{"formula": "Pt2Si (101) (I4/mmm) on a ZnPtF6 (01-12) (R-3) substrate", "xc": "r2SCAN+rVV10", "remark": "this method failed a lab check: work of separation", "W_sep [J/m2]": 0.599}
{"formula": "Lu (lutetium)", "sg": "R-3m", "xc": "DFT-r2SCAN", "shear modulus G [GPa]": 34.0, "elastic modulus [GPa]": 82.0, "Poisson's coefficient ν": 0.21, "volumetric mass density [g/cm^3]": 10, "bulk modulus [GPa]": 46.4, "universal anisotropy index (5G_V/G_R + K_V/K_R − 6)": 0.16, "expt.": "Lu (P63/mmc): shear modulus 27.2 GPa (single crystal, Hill average of measured single-crystal constants), density 9.842 g/cm³ (293 K, X-ray), bulk modulus 47.6 GPa (CRC handbook value); Lu (hcp, P63/mmc): Young's modulus 68.4 GPa, Poisson's ratio 0.261"}
{"formula": "BiPdS (bismuth palladium sulfide)", "sg": "P2_13", "xc": "DFT-r2SCAN", "wavelength at the reflectance minimum [nm]": 460, "reflectance R(λ_dip) [%]": 42}
{"formula": "Sr3Al2As4 (strontium aluminum arsenide)", "sg": "C2/c", "case": "Li_Sr, 4e Wyckoff site, (x, y, z) = (0, 0.1, 0.25)", "xc": "r2SCAN+rVV10 with HSE06 band edges", "remark": "further charges may be stable", "(1+/1-) transition level above the valence band [eV]": 0.07, "(1+/1-) transition level below the conduction band [eV]": 1.70}